First-principles data

Compound; Symmetry; Case; Functional; Remark; Result; experiment
disilicon dinitride oxide (Si₂N₂O); Cmc2₁, orthorhombic; V(N)–F(O) center; PBE0; F_O–v_N can rearrange into a lower defect; double acceptor level (−/2−) above Ev 5.31 eV; -
glassy Al₄₀O₆₀; -; Agᵢ, site average; HSE06; "this method missed its lab check; a learned potential made the glass; only 3 of 6 sites gave a value; often inside a band"; "vertical defect level above Ev, charge state +1 to +2 -0.75 eV; +1 → +2 charge transition level below the conduction band bottom, atoms fixed in the relaxed structure of charge state +1 6.25 eV"; -
Ag₂SnBi; Pbcm, orthorhombic; -; r²SCAN+rVV10; -; "Ag 4d PDOS at EF (states/eV/Ag atom) 0.056; Sn 5s PDOS at EF (states/eV/Sn atom) 0.064; Sn 5p PDOS at EF (states/eV/Sn atom) 0.52; Bi 6s PDOS at EF (states/eV/Bi atom) 0.025; Bi 6p PDOS at EF (states/eV/Bi atom) 0.52"; -
Ba₂LaRuO₆; P1̄, triclinic; under biaxial strain of +1% in the (100) plane; r2SCAN; not the ground state; V/N 15.8 Å^3/atom; unstrained Ba2LaRuO6 (P-1): volume 15.59 Å³/atom (diffraction)
Cu (100)/Cu₂ZnGeS₄ (001); -; -; r²SCAN+rVV10; -; "shortest film–substrate distance 2.37 Å; interface dipole Δ 0.36 eV"; -
Hf3Nb2B6; Cmmm; -; r2SCAN; -; B0 240 GPa; -
BaSrSb₂; Cm, monoclinic; -; r²SCAN+rVV10; -; "barium electric field gradient (Vzz) 6.45 ×10²¹ V/m²; EFG asymmetry (Ba) 0.03; size of the Ba NMR quadrupolar coupling CQ 36.8 MHz; highest NQR transition frequency for Ba 18.4 MHz; strontium electric field gradient (Vzz) 2.46 ×10²¹ V/m²; EFG asymmetry (Sr) 0.43"; -
NaVH₃BP₂O₁₀; C2/c, monoclinic; -; r²SCAN+U shifted to the HSE06 gap; -; "long-wavelength refractive index 1.63; ε∞ 2.66; refractive index n (λ = 589 nm) 1.65; long-wavelength birefringence 0.052; birefringence (λ = 589 nm) 0.055; Abbe coefficient 60"; -
a-Sc₀.₆Ta₀.₄O₁.₉/GaN heterojunction; -; -; r2SCAN; a learned potential made the glass; "dielectric layer mass density 5.286 g/cm^3; electronic dielectric constant of the gate insulator 3.928"; -
Na₂CoAlO₄; P2/m, monoclinic; -; HSE06; -; computed E_gap 4.26 eV; -
RaAu; Cmcm, orthorhombic; wavelength: 633, thickness: 10; r²SCAN, for the best-conducting or the mean polarisation; above a zero of ε1 at 2.29 eV that is too damped to count; energy of the lowest-lying plasmon mode for the most conducting or the mean polarization 7.07 eV; -
VSe₂/ML SnS junction; -; -; r²SCAN+rVV10 with HSE06 band edges; this method failed a lab check: a barrier's change between two contacts, against spectra; "Ec − EF at the interface 1.795 eV; EF − Ev at the interface 0.342 eV"; -